First-principles data

When MnTcO3 [R-3] is calculated with r2SCAN+U, the magnetic moment is 0.40 μB/atom. When YReC [P42/mmc] is calculated with r2SCAN+rVV10, the width of the hyperbolic range of photon energy is 0.00 eV, the chroma C* is 8, the lightness L* is 82, the redness a* is 2, the yellowness b* is 7 and the least plasma energy over polarisations is 3.84 eV. When Li$_4$AgF$_5$ [#12] is calculated with r²SCAN, the magnetic moment is 0.00 μB/atom. When LiRuO$_3$ [#148] is calculated with r²SCAN, the volume is 10.6 Å³/atom. We ran r2SCAN+rVV10 on Lu$_3$H$_2$O$_3$F [#156] and found that its density is 9.47 g/cm³, its energy above competing phases is 23 meV/atom and its cohesive energy is 6.15 eV/atom. When YSeF [#194] is calculated with r²SCAN, the density is 4.18 g/cm³, the energy above competing phases is 81 meV/atom and the cohesive energy is 5.65 eV/atom. We ran r2SCAN+D3 on SrCu$_2$CdCl$_6$ [#149] and found that its calculated band gap is 2.17 eV. When NiCoO$_2$ [#166] is calculated with r2SCAN+U, the density is 6.61 g/cm³ and the energy above competing phases is 2 meV/atom. We ran r²SCAN on NiTeO4 [I41/a] and found that its magnetic moment is 0.00 μB/atom. We ran r²SCAN on AlB$_2$ [#191] and found that its density of states within about 0.4 eV of the Fermi level is 0.117 states/eV per atom. We ran GGA-PBEsol on rock-salt NaF [Fm-3m] (at 4.5 GPa) and found that its volume is 11.5 Å³/atom. Experimentally, NaF (Fm-3m) at ambient pressure has a volume of 12.49 Å³/atom (341 K, diffraction). When the PtNiSi$_2$(100) surface [#31] (film thickness 3.5 Å) is calculated with r²SCAN (remark: doubtful: it includes the strain energy of another functional's geometry), the surface energy is 1.50 J/m2. We ran PET-OMat-S (machine-learned potential) on LaMgBN [#129] and found that its elastic constant C44 is 39.46 GPa and its Poisson's ratio (Hill average) is 0.282. We ran r²SCAN on WC-type TaAs and found that its density is 12.24 g/cm³, its energy above competing phases is -54 meV/atom, its cohesive energy is 6.05 eV/atom and its states at Fermi level is 0.14 per eV per atom. We ran HSE on TiOF$_2$ [#9] and found that its calculated least direct gap is 4.25 eV. When Cu$_2$CoO$_3$ [#59] is calculated with r²SCAN, the largest atomic moment is 2.49 μB, the magnetisation is 0.00 T and the lead of parallel spins over the best other order is -80 meV per magnetic atom.